Computed values

DFT-r2SCAN gives FeIr3 in Pm-3m a transport spin polarization (negative if minority spins dominate) of 0.0 %, a minimum plasma frequency over all directions of 5.01 eV, an ωp (maximum over directions) of 5.01 eV, a resistivity × mean free path (ρλ) of 8.4 10⁻¹⁶ Ω m², a resistivity × electron MFP, best axis of 8.4 10⁻¹⁶ Ω m² and a resistivity times electron mean free path along the axis where the product is largest of 8.4 10⁻¹⁶ Ω m².

DFT-r2SCAN predicts that KAgBi in P63/mmc has a maximum atomic magnetic moment μ_max of 0.14 μB, a μ_0M_s of 0.06 T, a magnitude of the spin polarization at the Fermi level of 55 % and an energy advantage of parallel spin alignment over the best alternative arrangement of 6 meV per magnetic atom.

DFT-r2SCAN predicts that TaOs in Pm-3m has a calculated density of 19.35 g cm⁻³, an E_coh of 8.29 eV atom⁻¹ and an electronic DOS g(EF) of 1.11 per eV per atom.

DFT-r2SCAN gives EuRu2 in Fd-3m a compression modulus of 141 GPa.

r²SCAN+U predicts that titanium(III) oxyfluoride in P4/mmm has a calculated energy band gap of 0.00 eV.

DFT-PBEsol gives magnesium silicide in Fm-3m (+3% uniaxial strain along [001]) a vt (polycrystal) of 4.609 km/s and a θD^el of 543.9 K. Experimentally, unstrained Mg2Si (Fm-3m) has a Debye temperature of 578 K (from elastic constants, from measured elastic constants).

DFT-r2SCAN predicts that NbSe3 in P21/m has a calculated density of 6.20 g cm⁻³, a decomposition energy ΔEd (compound minus competing phases) of 33 meV per atom, an E_coh of 4.25 eV atom⁻¹ and an electronic DOS g(EF) of 0.29 per eV per atom. In experiments on NbSe3 (monoclinic, Pm), the density is 6.406 g/cm³.

DFT-r2SCAN gives rhenium trioxide in P6322 a ρph(300 K) along the best-conducting direction (r2SCAN) of 15.16 μΩ cm.

DFT (LDA) predicts that boron nitride in P-6m2 (at 1.5 GPa) has a mean atomic volume of 8.2 A^3/atom. As measured, BN (F-43m) at ambient pressure has a volume of 5.91 Å³/atom (diffraction).

DFT-r2SCAN predicts that Ti2CuH2 in I4/mmm has a calculated density of 5.36 g cm⁻³, a decomposition energy ΔEd (compound minus competing phases) of 53 meV per atom, an E_coh of 3.92 eV atom⁻¹ and an electronic DOS g(EF) of 0.48 per eV per atom.

DFT-r2SCAN gives a (110) slab of potarite (HgPd) an E_vac − EF of 4.40 eV.

DFT-r2SCAN predicts that wurtzite MnO in P63mc has a maximum eigenvalue of the hole effective-mass tensor of 25.25 m₀, an energy separation between the highest and second-highest valence bands at the VBM k-point of 0.11 eV, a smallest vertical gap to the next band up among states near the conduction band edge of 2.31 eV, a minimum splitting between the top two valence bands near the VBM of 0.00 eV, an energy separation between the CBM and the opposite-spin conduction band edge of 0.00 eV and a splitting between the spin-up and spin-down valence band maxima of 0.00 eV.

DFT-r2SCAN gives ClNi2Po2 in R-3m an e-ph-limited resistivity at 300 K, minimised over current direction of 17.53 μΩ cm, a maximum-to-minimum directional resistivity ratio of 15.83, a phonon-limited resistivity at 77 K from the Ziman formula (r2SCAN) of 5.05 μΩ cm, a phonon-limited temperature coefficient of resistivity α (r2SCAN, 300 K) of 0.35 % per K, a r2SCAN Drude scattering time τ at 300 K of 15.4 fs and a Drude plasma frequency calculated with r2SCAN of 3.53 eV.

r²SCAN+rVV10 gives I6NiTc in P42/m a calculated smallest direct gap of 0.73 eV.

DFT (LDA) predicts that chalcopyrite zinc tin arsenide has a mean atomic volume of 24.6 A^3/atom. Experiment gives ZnSnAs2 (I-42d) a volume of 25.04 Å³/atom (diffraction).

DFT (LDA) predicts that rhombohedral germanium telluride (+3% biaxial strain in the (11-20) plane, other dimensions held) has a softest optical mode frequency at q = 0 (negative if unstable) of 73.56 cm^-1.

DFT-r2SCAN gives Sr2LuAsO6 in C2/m a mean atomic volume of 12.6 A^3/atom.

DFT (LDA) gives a sheet of WSSe in Cm (1 layer) a surface ionization potential (IP) of 5.64 eV.

DFT-PBEsol predicts that Cu substituting for Cd (next to 1 S and 3 Se) in HgCd2S2Se in P3m1 (1 in 8) has a cell length a of 4.141 angstrom, a lattice constant c of 10.20 angstrom, a mean dopant–neighbour distance over the 4 closest atoms of 2.348 angstrom and a ΔV_atom/V_atom of -3.036 %.

rSCAN predicts that IrRu in R-3m has a calculated energy band gap of 0.00 eV.

DFT-PBEsol gives cubic boron phosphide a mean atomic volume of 11.5 A^3/atom. In the lab, BP (F-43m) shows a volume of 11.68 Å³/atom (diffraction).

r²SCAN+rVV10 predicts that cesium lead iodide in P21/m has a calculated density of 5.04 g cm⁻³, a decomposition energy ΔEd (compound minus competing phases) of 56 meV per atom and an E_coh of 2.79 eV atom⁻¹.

r²SCAN+rVV10 gives BaFSbZn in P4/nmm a modulus of elasticity in shear of 21 GPa and an E of 55 GPa.

DFT-r2SCAN predicts that F4InNa in P3 has a calculated density of 5.32 g cm⁻³ and an E_coh of 4.03 eV atom⁻¹.

r²SCAN+U gives F12Fe2Li3Pd in P21/c a net magnetization of 0.00 μB per atom.

DFT-PBE predicts that C2SiTi in P-4m2 has a ΔEf of -0.06 eV atom⁻¹.

an independent-particle absorption spectrum (PBE, shifted to HSE06's gap) gives Ag2AsS4Tm in P2 (gap: HSE06, wavelength: 589, thickness: 500) (remark: 4f levels left out) a calculated optical absorption edge minus bandgap of 0.96 eV, a spread of the absorption onset energy E_onset between polarisations of 0.04 eV, an α at λ = 589 nm of 0.00 per μm, a maximum theoretical power conversion efficiency (PCE) of a solar absorber layer 500 nm thick of 8.6 %, a 589 nm refractive index of 3.71 and a refractive-index anisotropy at 589 nm of 0.998.

DFT-r2SCAN gives Be2F7O6P3 in R32 a ΔEf of -2.80 eV atom⁻¹.

r²SCAN+rVV10 predicts that CdI4Rb2 in P21/m has a net magnetization of 0.00 μB per atom.

DFT-r2SCAN predicts that gold(I) nitride in Pm-3m has a high-frequency dielectric constant of 10.45, a frequency of the lowest Γ-point optical mode of 8 cm^-1 and a maximum zone-center phonon frequency with LO-TO splitting of 470 cm^-1.

DFT-HSE06 predicts that O2PdRb2 in Immm has a calculated energy band gap of 2.94 eV.

MACE-MPA-0 (machine-learned potential) gives hexagonal tantalum diboride (+1.8% shear strain between [1-100] and [0001]) a softest optical mode frequency at q = 0 (negative if unstable) of 367.1 cm^-1.